We ran r²SCAN on Sc6RuIn2 in P-62m and found that its states at the Fermi level is 1.06 per eV per atom.

When a-Zr0.37La0.36Hf0.27O1.11N0.47 is calculated with r²SCAN+rVV10 (remark: a learned potential made the glass), the harmonic heat capacity (100 K) is 0.149 J/(g K), the harmonic heat capacity (150 K) is 0.216 J/(g K), the harmonic heat capacity (200 K) is 0.266 J/(g K), the harmonic heat capacity (250 K) is 0.301 J/(g K), the harmonic heat capacity (300 K) is 0.327 J/(g K) and the harmonic heat capacity (400 K) is 0.358 J/(g K).

We ran r²SCAN on rhombohedral RbYO2 in R-3m (T = 300 K) and found that its lattice thermal conductivity (a) is 9.2 W/(m K), its lattice thermal conductivity (b) is 9.2 W/(m K) and its lattice thermal conductivity (c) is 4.8 W/(m K).

When CrGeTe2 in P4/mmm is calculated with r²SCAN+rVV10, the density is 6.43 g/cm³, the energy above competing phases is 140 meV/atom, the cohesive energy is 3.38 eV/atom and the states at Fermi level is 0.24 per eV per atom.

When C18H22I2N2O7 in C2 is calculated with r²SCAN+rVV10, the calculated band gap is 3.84 eV.

We ran r²SCAN+U on Co2O(PO4) in C2/c and found that its electrons per atom (filled shells, Co 3d) is 7.0, its band centre from the valence band top (filled shells, Co 3d) is -3.67 eV, its electrons per atom (filled shells, P 3p) is 1.0, its band centre from the valence band top (filled shells, P 3p) is -5.94 eV, its electrons per atom (filled shells, O 2p) is 5.1 and its band centre from the valence band top (filled shells, O 2p) is -3.60 eV.

When orthorhombic Y3CoO6 in Cmc21 is calculated with r²SCAN+U shifted to the HSE06 gap, the onset of direct absorption at 1 per μm is 3.39 eV, the calculated onset above band gap is 0.09 eV, the onset of direct absorption at 10 per μm is 4.02 eV, the direct absorption at 589 nm is 0.00 per μm and the efficiency of an ideal solar cell 0.5 μm thick by direct absorption is 1.7 %.

When cubic CsBr (110)/cubic perovskite SrMnO3 (110) is calculated with r²SCAN+rVV10 with HSE06 band edges, the valence offset (film less substrate) is -0.336 eV and the conduction offset (film less substrate) is 3.28 eV.

When Sr2Mn(PO4)(P2O7) in P21/c is calculated with r²SCAN+U, the shear modulus is 41.9 GPa, the Young's modulus is 104 GPa, the Poisson ratio is 0.24, the density is 3.85 g/cm³, the hydrostatic bulk modulus is 66.4 GPa and the universal anisotropy index is 0.36.

We ran r²SCAN on Sc migration by the vacancy mechanism in YOF in R-3m (rhombohedral, on Y's site, paired with a vacancy of Y, charge -3) and found that its migration barrier (within the (0 0 1) plane) is 3.01 eV, its top of the highest hop in which the guest moves is 2.72 eV and its upper bound on the migration barrier (in all three dimensions) is 3.55 eV.

We ran r²SCAN on normal spinel Mg2TiO4 (T = 600 K) and found that its cubic forces at classical thermal displacements percent of harmonic is 22, its four phonon percent of heat carrying phonons scattering is 8 and its tunnelling percent of conductivity is 7.

When C17H13CuN3O6 in C2 is calculated with r²SCAN+rVV10, the elastic constant (C11) is 22.8 GPa, the elastic constant (C12) is 11.0 GPa, the elastic constant (C13) is 13.7 GPa, the elastic constant (C22) is 141 GPa, the elastic constant (C23) is 14.1 GPa and the elastic constant (C33) is 27.3 GPa.

We ran r²SCAN on monoclinic SrCa5O6 in C2/m (T = 300 K) and found that its lattice thermal conductivity within one 100 nm grain (a) is 5.6 W/(m K), its lattice thermal conductivity within one 100 nm grain (b) is 5.0 W/(m K) and its lattice thermal conductivity within one 100 nm grain (c) is 5.7 W/(m K).

We ran r²SCAN on cubic LaCuO3 and found that its density of states within about 0.2 eV of the Fermi level is 0.220 states/eV per atom.

In experiments on unstrained BaFeO3 (R3m), the volume is 13.08 Å³/atom (293 K, diffraction). When cubic BaFeO3 (uniaxial strain ε = +1.2% along [111]) is calculated with optPBE-vdW, the volume is 12.5 Å³/atom.

When hexagonal Y2In in P63/mmc (uniaxial strain ε = -1.2% along [1-100]) is calculated with HSE06, the calculated band gap is 0.00 eV.